BaSr<sub>3</sub> [Pmmm] / DFT (r2SCAN) / average net Bader charge per Ba atom 0.37 e / average net Bader charge per Sr atom -0.12 e
LaSe<sub>2</sub>F [C2/m] / r2SCAN shifted to the HSE06 gap / long-wavelength refractive index 2.57 / high-frequency relative permittivity 6.62 / refractive index at 589 nm 2.89 / zero-frequency electronic birefringence Δn(0) 0.444 / Δn(589 nm) 0.747 / direct absorption onset at α = 1 μm⁻¹ 1.99 eV
V<sub>2</sub>O<sub>3</sub>(SeO<sub>3</sub>)<sub>2</sub> [P2<sub>1</sub>/c], F<sub>O</sub> center, 4e (0.06, 0.54, 0.84) / DD-RSH-CAM (remark: further charges may be stable) / trap level E<sub>t</sub> − E<sub>v</sub> (0/+) 2.48 eV / trap depth E<sub>c</sub> − E<sub>t</sub> (0/+) 2.18 eV
I-43d Bi<sub>4</sub>Ge<sub>3</sub>O<sub>12</sub>(110)/F-43m CdSe(110) stack / r2SCAN+rVV10 / shortest film–substrate distance 2.20 Å
Tl<sub>3</sub>Bi<sub>2</sub>ScS<sub>6</sub> [C2/m] / r2SCAN+rVV10 / electron occupation of the 3d subshell per scandium atom 1.6 / electron occupation of the 3p subshell per sulfur atom 4.7 / sulfur 3p band centre (filled states only, valence band top at zero) -2.59 eV
Mo<sub>2</sub>O<sub>3</sub>(PO<sub>4</sub>)<sub>2</sub> [Pnma] / DFT (r2SCAN) / E<sub>hull</sub> 0.0 meV/atom / cohesive energy E<sub>c</sub> 5.47 eV atom⁻¹ / mass per unit volume 3.56 g/cm³
amorphous silicon-oxygen (33.3 at.% Si and 66.7 at.% O), C<sub>Si</sub> center, mean of the individual site values / hybrid DFT (HSE06) (remark: this method failed its lab check; a learned potential made the glass; HSE06 spreads holes too much in silica; often metastable) / trap level E<sub>t</sub> − E<sub>v</sub> (-/0) 7.24 eV / trap depth E<sub>c</sub> − E<sub>t</sub> (-/0) 0.25 eV
SiGeTe<sub>2</sub>I<sub>2</sub> [P-1] / r2SCAN+D3(BJ) / mass per unit volume 4.656 g/cm³ / average distance from each atom to its closest neighbor 2.464 Å / unit-cell edge length a 7.802 Å / unit-cell parameter b 7.919 Å / lattice parameter c 8.077 Å / average distance from Si to its 4 nearest neighbors 2.466 Å
Rb<sub>2</sub>NaHoF<sub>6</sub> [I4/m], Mg<sub>Na</sub> center / r2SCAN with HSE06 band edges (remark: further charges may be stable) / number of unpaired electrons (q = +1) 0.00 / number of unpaired electrons (q = 0) 1
Co3Sn2S2 [R-3m] / vdW-DF-cx / magnetic moment per atom 0.1 Bohr magnetons per atom [expt.: saturation moment per atom = 0.12 μB (shandite, single crystal, 5 K, VSM hysteresis loop with fit)]
Eu<sub>3</sub>In<sub>2</sub>P<sub>4</sub> [Pnnm] / r2SCAN+rVV10 / Pugh's ratio B/G 1.52 / longitudinal speed of sound 4.09 km/s / speed of sound (transverse waves) 2.42 km/s / average elastic wave velocity v<sub>m</sub> 2.68 km/s / Debye temperature 274 K / minimum lattice contribution to the thermal conductivity 0.59 W/m-K
CaWO4 [I41/a], holes / r2SCAN+SOC / maximum power factor divided by relaxation time at 300 K 18 ×10¹⁰ W/(m K² s) / maximum power factor divided by relaxation time at 600 K 29 ×10¹⁰ W/(m K² s) / maximum power factor divided by relaxation time at 900 K 31 ×10¹⁰ W/(m K² s)